LuPdGe [P63mc] by MACE-MPA-0 (machine-learned potential) -> G_VRH 38.97 GPa, VRH-averaged elastic modulus E 104.8 GPa, elastic constant C11 188.3 GPa, elastic constant C12 120.6 GPa, elastic constant C13 77.63 GPa, elastic constant C33 127.1 GPa
ordered Sc0.75Al0.25N [R-3m, #166] by DFT (PBEsol) -> ρ_calc 4.317 g cm⁻³, ⟨d_NN⟩ 2.176 Å, lattice constant a 3.100 Å, c 30.21 Å, average distance from the Al site to its 6 nearest neighbors 2.113 Å
SrPd5 [P6/mmm, #191] by rev-vdW-DF2 -> volume 18.8 Å³/atom; vs experiment: volume = 18.66 Å³/atom (diffraction)
potassium hexafluoroantimonate (KSbF6) [P312, #149] by HSE06 hybrid DFT -> calculated smallest valence-to-conduction band separation at the same k-point 8.03 eV, ρ_calc 2.84 g cm⁻³, signed distance to the hull of all other phases (positive above) 8 meV atom⁻¹; vs experiment: KSbF6 (cubic, Ia-3): density = 3.457 g/cm³
KCuO3 [Pm-3m, #221] by r2SCAN meta-GGA -> site magnetic moment (max.) 0.60 μB, volume magnetization μ_0M 0.41 T, abs((N_↑ − N_↓)/(N_↑ + N_↓)) at E_F 75 %, ferromagnetic stabilization energy relative to the lowest competing magnetic order 21 meV per magnetic atom
hexagonal antiperovskite Ba3SbN by r2SCAN+rVV10 -> ρ_calc 5.59 g cm⁻³, signed distance to the hull of all other phases (positive above) -148 meV atom⁻¹, energy of cohesion 3.99 eV/atom
BePd2 [I4/mmm, #139] by DFT (PBEsol) -> elastic constant C13 141.9 GPa, elastic constant C33 290.7 GPa, elastic constant C44 77.87 GPa, ν_H 0.326, v_L (polycrystal) 5.408 km s⁻¹, isotropic aggregate V_S 2.747 km s⁻¹
TaWC [P3m1, #156] by DFT (PBEsol) -> near-Fermi-level density of states (DOS, window half-width ≈ 0.2 eV) 0.325 states/eV per atom, average Fermi velocity 6.763 10⁵ m/s, G_VRH 174.7 GPa, VRH-averaged elastic modulus E 439.3 GPa, elastic constant C11 544.8 GPa, elastic constant C12 147.7 GPa
Na2InSn [P-3m1, #164] by r2SCAN+rVV10 -> volume 26.9 Å³/atom
SnSSe [C2/m, #12], 2D slab, 3 monolayers by HSE06@PBE -> calculated E_gap 1.56 eV; vs experiment: SnSSe (alloy, P-3m1): band gap = 1.59 eV (nanostructure, diffuse reflectance)
CdI2-type hafnium disulfide, 2D slab, 4 monolayers by PBE+D3(BJ) -> energy of cleavage 0.42 J/m2
Li2HgSnSe4 [I-42m, #121] by HSE06 hybrid DFT -> calculated smallest valence-to-conduction band separation at the same k-point 1.78 eV; vs experiment: Li2HgSnSe4 (Pmn21): band gap = 1.93 eV (single crystal)
cesium auride (CsAu) [Pm-3m, #221], 1.5 GPa by PBE0 -> calculated minimum direct band gap 2.001 eV
MnAlCrO4 [Imma, #74] by r2SCAN+U -> ρ_calc 4.56 g cm⁻³, signed distance to the hull of all other phases (positive above) -4 meV atom⁻¹
Li2FeScO4 [Imma, #74] by r2SCAN+U -> volume 9.7 Å³/atom
ScGaN2 [Pmc21] by r2SCAN+rVV10 -> formation energy per atom -1.27 eV/atom
Sr2FeVO6 [Fm-3m] by r2SCAN meta-GGA -> site magnetic moment (max.) 3.84 μB, volume magnetization μ_0M 0.00 T, ferromagnetic stabilization energy relative to the lowest competing magnetic order -56 meV per magnetic atom
Mn2InAsTe [I4mm, #107] by r2SCAN+rVV10 -> site magnetic moment (max.) 3.96 μB, volume magnetization μ_0M 0.00 T, ferromagnetic stabilization energy relative to the lowest competing magnetic order -403 meV per magnetic atom
KLiSe [P4/nmm, #129] by r2SCAN meta-GGA -> volume 24.3 Å³/atom; vs experiment: volume = 24.62 Å³/atom (diffraction)
PdAsPo [P213, #198] by the learned potential PET-MAD, at its own relaxed structure and not DFT's -> volume from machine-learning force field relaxation without DFT refinement 22.42 Å³/atom, ΔE_f (MLIP-only relaxation) -0.229 eV/atom
C4N4S [Cm, #8] by r2SCAN+D4 -> volume 19.7 Å³/atom
CrFeNi2 [I4/mmm, #139], j: 0.7, double counting: fixed, kelvin: 600 by PBEsol+DMFT at 600 K with J = 0.7 eV and a fixed double counting, paramagnetic -> calculated paramagnetic-phase band gap from dynamical mean-field theory 0.0 eV, DMFT quasiparticle mass enhancement m*/m_b 2.6, Sommerfeld coefficient γ per formula unit from DMFT 54.9 mJ/(mol K²), maximum single-axis long-lived local moment of the paramagnetic phase from DMFT 1.5 μB, maximum DMFT instantaneous local moment √⟨m_z²⟩ 2.58 μB
silver subfluoride (Ag2F) [P-3m1], +2% uniaxial strain along [1-100], other dimensions held by DFT (PBEsol) -> lowest optical phonon frequency at Γ (imaginary shown as negative) 79.34 1/cm, λ 0.307, average distance an electron travels between collisions at 300 K 14.46 nm
SiSn [P63mc], +1.5% biaxial strain in the (0001) plane by AM05 -> volume 27.6 Å³/atom